Computed values

MgNbCo$_2$ (No. 225) by PBEsol+DMFT → Sommerfeld coefficient γ 20.800 mJ/(mol K²)
cubic AuPd$_{6}$Te (Fm$\bar{3}$m) by r2SCAN → energy above the convex hull 34 meV per atom, atomisation energy per atom 3.94 eV atom⁻¹, density of states at the Fermi energy 0.84 per eV per atom, band-structure Sommerfeld coefficient γ$_{band}$ 15.84 mJ/(mol K²), crystal density 12.48 g/cm^3, ΔE$_f$ with SOC -0.146 eV atom⁻¹
MgCo2Ga3 (Cmcm) by r2SCAN → energy above the convex hull 42 meV per atom, atomisation energy per atom 3.45 eV atom⁻¹, density of states at the Fermi energy 0.51 per eV per atom, band-structure Sommerfeld coefficient γ$_{band}$ 7.14 mJ/(mol K²), crystal density 6.35 g/cm^3
La$_3$Rh$_2$Ga$_3$ (No. 189) by PBEsol+DMFT → Sommerfeld coefficient γ 12.024 mJ/(mol K²)
NiTe$_6$O$_{13}$ (No. 148) by r2SCAN+U → heat capacity at constant volume (50 K) 82 J/(mol K), heat capacity at constant volume (100 K) 190 J/(mol K), heat capacity at constant volume (200 K) 324 J/(mol K), heat capacity at constant volume (298 K) 394 J/(mol K), heat capacity at constant volume (600 K) 466 J/(mol K), heat capacity at constant volume (1000 K) 486 J/(mol K)
Al4GeC2 (Fd-3m) by PET-MAD, harmonic, at constant volume, on a structure that the potential relaxed and DFT didn't → harmonic heat capacity at 298 K by a learned potential 132.3 J/(mol K)
VCrGaC (No. 164) by r2SCAN → energy above the convex hull 32 meV per atom, atomisation energy per atom 4.99 eV atom⁻¹, density of states at the Fermi energy 0.51 per eV per atom, band-structure Sommerfeld coefficient γ$_{band}$ 4.80 mJ/(mol K²), crystal density 6.55 g/cm^3
Co$_2$Pt (No. 8) by PBEsol+DMFT → Sommerfeld coefficient γ 58.56 mJ/(mol K²)
tetradymite-type Sb$_2$Te$_2$Se by r2SCAN+rVV10 → equilibrium volume at 300 K 31.50 A^3/atom, density at 300 K 6.09 g/cm^3, static bulk modulus B$_0$ 29 GPa, bulk modulus at 0 K 28 GPa, bulk modulus at 300 K 25 GPa, isobaric heat capacity at 300 K 124.0 J/(mol K) [observed: volume = 30.32 Å³/atom (302 K, diffraction), bulk modulus = 44 GPa (powder, high-pressure X-ray diffraction)]
CaCu$_3$O$_4$ (No. 65) by PBEsol+DMFT → Sommerfeld coefficient γ 25.168 mJ/(mol K²)
Ta$_3$W$_2$Mo (No. 10) by PBEsol+DMFT → Sommerfeld coefficient γ 11.784 mJ/(mol K²)
Cu$_4$P$_3$Se$_4$ (No. 2) by r2SCAN → heat capacity at constant volume (50 K) 92 J/(mol K), heat capacity at constant volume (100 K) 166 J/(mol K), heat capacity at constant volume (200 K) 229 J/(mol K), heat capacity at constant volume (298 K) 251 J/(mol K), heat capacity at constant volume (600 K) 268 J/(mol K), heat capacity at constant volume (1000 K) 272 J/(mol K)
MgFe$_3$Rh$_4$ (No. 47) by r2SCAN → energy above the convex hull 10 meV per atom, atomisation energy per atom 5.02 eV atom⁻¹, density of states at the Fermi energy 0.29 per eV per atom, band-structure Sommerfeld coefficient γ$_{band}$ 5.52 mJ/(mol K²), crystal density 9.15 g/cm^3
NdPO$_4$ (No. 14) by r2SCAN → heat capacity at constant volume (50 K) 16.2 J/(mol K), heat capacity at constant volume (100 K) 44.4 J/(mol K), heat capacity at constant volume (200 K) 79.2 J/(mol K), heat capacity at constant volume (298 K) 100.2 J/(mol K), heat capacity at constant volume (600 K) 130.2 J/(mol K), heat capacity at constant volume (1000 K) 141.6 J/(mol K) [observed: heat capacity = 104.39 J/(mol K) (298 K)]
pekovite (SrSi$_2$B$_2$O$_8$) by r2SCAN → heat capacity at constant volume (50 K) 22 J/(mol K), heat capacity at constant volume (100 K) 64 J/(mol K), heat capacity at constant volume (200 K) 133 J/(mol K), heat capacity at constant volume (298 K) 185 J/(mol K), heat capacity at constant volume (600 K) 269 J/(mol K), heat capacity at constant volume (1000 K) 302 J/(mol K)
La$_2$CoRuAl$_6$ (No. 225) by r2SCAN → energy above the convex hull 117 meV per atom, atomisation energy per atom 4.52 eV atom⁻¹, density of states at the Fermi energy 0.57 per eV per atom, band-structure Sommerfeld coefficient γ$_{band}$ 13.5 mJ/(mol K²), crystal density 5.01 g/cm^3
Rh2IrGa8 (C2/m) by r2SCAN → energy above the convex hull 65 meV per atom, atomisation energy per atom 4.11 eV atom⁻¹, density of states at the Fermi energy 0.30 per eV per atom, band-structure Sommerfeld coefficient γ$_{band}$ 7.7 mJ/(mol K²), crystal density 9.17 g/cm^3, ΔE$_f$ with SOC -0.399 eV atom⁻¹
V2CuZn (Pmma) by r2SCAN → energy above the convex hull 5 meV per atom, atomisation energy per atom 3.73 eV atom⁻¹, density of states at the Fermi energy 0.55 per eV per atom, band-structure Sommerfeld coefficient γ$_{band}$ 5.16 mJ/(mol K²), crystal density 7.45 g/cm^3
HfRuNi4 (F-43m) by PBEsol+DMFT → Sommerfeld coefficient γ 33.594 mJ/(mol K²)
Ba$_2$Zn$_3$In (No. 69) by r2SCAN → energy above the convex hull 72 meV per atom, atomisation energy per atom 2.10 eV atom⁻¹, density of states at the Fermi energy 0.89 per eV per atom, band-structure Sommerfeld coefficient γ$_{band}$ 12.54 mJ/(mol K²), crystal density 5.33 g/cm^3
Nb$_3$Mo$_2$Ru (No. 123) by PBEsol+DMFT → Sommerfeld coefficient γ 12.912 mJ/(mol K²)
CoPt2 (Cm) by r2SCAN → energy above the convex hull 101 meV per atom, atomisation energy per atom 5.41 eV atom⁻¹, density of states at the Fermi energy 0.74 per eV per atom, band-structure Sommerfeld coefficient γ$_{band}$ 5.25 mJ/(mol K²), crystal density 17.5 g/cm^3, ΔE$_f$ with SOC -0.038 eV atom⁻¹
amorphous Si49B37Al14 oxynitride with 48% N by r2SCAN+rVV10 (remark: a learned potential made the glass) → S$_{vib}$ at T = 300 K 1.35 k_B per atom, zero-point energy per atom 116 meV per atom
Ag$_2$BeSnSe$_4$ (No. 82) by r2SCAN, harmonic → band-edge frequency ratio f$_{upper}$/f$_{lower}$ of the first phononic bandgap calculated with r2SCAN (1 if no gap exists) 1.19, DFT-r2SCAN zero point energy 30.4 meV per atom, vibrational contribution to the entropy at 298 K using the r²SCAN functional 314.4 J/(mol K)
CoRh$_2$Al$_3$ (No. 123) by r2SCAN → energy above the convex hull 3 meV per atom, atomisation energy per atom 5.35 eV atom⁻¹, density of states at the Fermi energy 0.21 per eV per atom, band-structure Sommerfeld coefficient γ$_{band}$ 2.94 mJ/(mol K²), crystal density 7.58 g/cm^3
Hf4RhCd (P4/mmm) by PBEsol+DMFT → Sommerfeld coefficient γ 9.936 mJ/(mol K²)
Rh$_4$CuAl$_3$ (No. 47) by r2SCAN → energy above the convex hull 15 meV per atom, atomisation energy per atom 5.46 eV atom⁻¹, density of states at the Fermi energy 0.43 per eV per atom, band-structure Sommerfeld coefficient γ$_{band}$ 8.00 mJ/(mol K²), crystal density 8.85 g/cm^3
Zr2TaC2 (C2/c) by r2SCAN → vibrational contribution to the entropy at 50 K 5.5 J/(mol K), vibrational contribution to the entropy at 100 K 26.5 J/(mol K), vibrational contribution to the entropy at 200 K 70.0 J/(mol K), vibrational contribution to the entropy at 298 K 105.5 J/(mol K), vibrational contribution to the entropy at 600 K 181.5 J/(mol K), vibrational contribution to the entropy at 1000 K 242.0 J/(mol K)
IrRuNi2Si2 (P4mm) by PBEsol+DMFT → Sommerfeld coefficient γ 16.674 mJ/(mol K²)
La$_3$AlVS$_7$ (No. 173) by r2SCAN → heat capacity at constant volume (50 K) 67 J/(mol K), heat capacity at constant volume (100 K) 160 J/(mol K), heat capacity at constant volume (200 K) 244 J/(mol K), heat capacity at constant volume (298 K) 271 J/(mol K), heat capacity at constant volume (600 K) 292 J/(mol K), heat capacity at constant volume (1000 K) 296 J/(mol K)
PaCoAu (No. 63) by r2SCAN → energy above the convex hull 32 meV per atom, atomisation energy per atom 5.22 eV atom⁻¹, density of states at the Fermi energy 0.72 per eV per atom, band-structure Sommerfeld coefficient γ$_{band}$ 5.07 mJ/(mol K²), crystal density 14.84 g/cm^3, ΔE$_f$ with SOC -0.419 eV atom⁻¹
scheelite-type LuVO$_4$ by r2SCAN → vibrational contribution to the entropy at 50 K 7.2 J/(mol K), vibrational contribution to the entropy at 100 K 28.2 J/(mol K), vibrational contribution to the entropy at 200 K 74.4 J/(mol K), vibrational contribution to the entropy at 298 K 114.0 J/(mol K), vibrational contribution to the entropy at 600 K 201.6 J/(mol K), vibrational contribution to the entropy at 1000 K 273.6 J/(mol K)